Within r2SCAN, Zr6Ni7Sn6 in C222 is found to have a calculated band gap of 0.0 eV. Within HSE06, orthorhombic In1 Pt3 Rh1 in Cmcm is found to have a calculated band gap of 0.0 eV. Within HSE06, Cs3Nd2ErSe6 in C2/m (remark: 4f levels left out) is found to have a calculated band gap of 2.6 eV. monoclinic Br4 Cs2 O2 Os1 in C2/m was studied in WC, where its calculated band gap equals 1.6 eV. triclinic Li4 Mn3 O7 in P-1 was studied in HSE06, where its calculated band gap equals 2.8 eV. Measurements on Mg0.25Zn0.75O (alloy, P63mc) find a band gap of 3.83 eV (film, optical absorption). tetragonal ordered Mg0.25Zn0.75O in I4/mmm was studied in HSE06, where its calculated band gap equals 3.1 eV. Sc4PtNi2Al in R-3m was studied in HSE06, where its calculated band gap equals 0.0 eV. When unstrained MgGeO3 (Pbca) is measured, the optical gap is 5.68 eV (polycrystal, 295 K, diffuse reflectance). Within HSE06, orthopyroxene magnesium metagermanate (-2.25% biaxial strain in the (001) plane, other dimensions held) is found to have a calculated band gap of 5.2 eV. tetragonal Hg2 Mg1 Se5 Zn2 in I-4m2 was studied in HSE06, where its calculated band gap equals 1.3 eV. Within r2SCAN, orthorhombic As3 Ga1 In5 Sb3 in Pmm2 (-0.75% biaxial strain in the (100) plane) is found to have a calculated band gap of 0.0 eV. orthorhombic perovskite strontium zirconate in Pnma was studied in GW (G₀W₀@r²SCAN), where its calculated band gap equals 5.5 eV. trigonal I1 Ni1 O6 Rb1 in P312 was studied in HSE06, where its calculated band gap equals 3.3 eV. tetragonal Tl2Ba2CaCu2O8 (Tl-2212) in I4/mmm was studied in r2SCAN, where its calculated band gap equals 0.0 eV. Experiment gives YbTe (Fm-3m) a band gap of 2.0 eV. Within HSE06, hexagonal YbTe (ytterbium telluride) in P6_3/mmc is found to have a calculated band gap of 1.4 eV. Within PBEsol, orthorhombic Ag1 Ca2 Pd2 in Immm is found to have a calculated band gap of 0.0 eV. Experimentally, unstrained WS2 (3R, R3m) has an optical gap of 2.07 eV. Within r²SCAN+D3(BJ), 3R-tungsten disulfide in R3m (+0.5% uniaxial strain along [1-100]) is found to have a calculated band gap of 1.1 eV. Within r2SCAN, tetragonal Ba1 Ge2 In4 in P4_2/mnm is found to have a calculated band gap of 0.0 eV. tetragonal Co1 Mo4 Si1 in I422 was studied in HSE06, where its calculated band gap equals 0.0 eV. cubic Au1 Ba2 Bi1 in Fm-3m was studied in PBEsol+D3(BJ), where its calculated band gap equals 0.3 eV. Within PBEsol, rhombohedral ordered AlP0.5As0.5 in R3m (+2.25% biaxial strain in the (0001) plane, other dimensions held) is found to have a calculated band gap of 1.4 eV. Within HSE06, MgLa4Cu in P4/mmm is found to have a calculated band gap of 0.0 eV. tetragonal C5 Ta1 Ti4 in I4/m was studied in PBEsol, where its calculated band gap equals 0.0 eV. Within RS-DDH+SOC, MgTiF6 in Fm-3m is found to have a calculated band gap of 9.8 eV. C8H2F4Se4 in C2/m (at 4.5 GPa) was studied in HSEsol, where its calculated band gap equals 2.1 eV. Within PBEsol, rhombohedral La1 P1 Se1 Sr1 in R3m (+0.8% biaxial strain in the (0001) plane) is found to have a calculated band gap of 0.9 eV. Within LDA, a 2D form of Ge1 Sb2 Se4 (two layers, parallel, Se over a deeper Se) is found to have a calculated band gap of 0.0 eV. Within optB88-vdW, trigonal Se6 Ta1 Ti1 Zr1 in P3m1 (+1.5% biaxial strain in the (0001) plane) is found to have a calculated band gap of 0.0 eV. rhombohedral Ge1 S3 Sc1 in R-3 was studied in HSE06, where its calculated band gap equals 2.0 eV. In experiments on BeSe (F-43m), the band gap is 4.2 eV. Within HSE06, wurtzite beryllium selenide is found to have a calculated band gap of 4.2 eV. Within HSE06, orthorhombic Al1 Fe14 Si1 in Cmmm is found to have a calculated band gap of 0.0 eV. orthorhombic Ag2 La1 Y1 in Amm2 was studied in HSE06, where its calculated band gap equals 0.0 eV. trigonal K2IrF6 (potassium hexafluoroiridate(IV)) in P-3m1 was studied in HSE06, where its calculated band gap equals 2.1 eV.